Calculations on TbInO3 (space group P63cm) (on the r2SCAN structure) with PBE0 (remark: 4f levels left out) yield a calculated E_g of 4.2 eV. Calculations on the (100) surface of V7Sn (space group I4/mmm) (6.4 Å film) with HSE06 yield a calculated E_g of 0.0 eV. Calculations on Br6CCs7N (space group P1) with HSE06 yield a calculated E_g of 5.8 eV. Calculations on AlCoMnRh (space group P-43m) with PBEsol+SOC yield a calculated E_g of 0.0 eV. Calculations on C2MnN2S2 (space group C2/m) with HSE06 yield a calculated E_g of 3.7 eV. In experiments on it, the band gap is 4.2 eV (powder, diffuse reflectance). With vdW-DF-C09, we obtain for BaTiP2S8 (space group P-3) (+3% biaxial strain in the (0001) plane) a calculated E_g of 0.8 eV. With HSE06, we obtain for Ba2Zn2SnSi (space group P-6m2) a calculated E_g of 0.0 eV. Calculations on C8H6S2 (space group P21/c) with TPSSh yield a calculated E_g of 3.2 eV. With r2SCAN, we obtain for Tb2Os3Si5 (space group P4/mnc) (remark: 4f levels left out) a calculated E_g of 0.0 eV. Calculations on chalcopyrite MgN2Si (+1.5% axial strain in the [110] direction) with HSE06 yield a calculated E_g of 4.8 eV. In experiments on unstrained MgN2Si (Pna21), the band gap is 5.6 eV (X-ray emission and absorption). Calculations on ordered W0.875Mo0.125Se2 (space group P-6m2) with HSE06 yield a calculated E_g of 1.5 eV. Calculations on MgSiO3 (space group Cmme) with DD-RSH-CAM yield a calculated E_g of 9.3 eV. Experiment gives MgSiO3 (enstatite, Pbca) a band gap of 8.8 eV (300 K, normal-incidence specular reflectance). With r2SCAN, we obtain for CuNiSi (space group P21/m) a calculated E_g of 0.0 eV. With HSE06, we obtain for ordered Ga2SiAsTe0.5Se1.5 (space group P3m1) a calculated E_g of 1.1 eV. Calculations on CaFe4LaSi4 (space group P4/mmm) with HSE06 yield a calculated E_g of 0.0 eV. With HSE06, we obtain for CaNi2O8P2 (space group C2/c) a calculated E_g of 4.5 eV.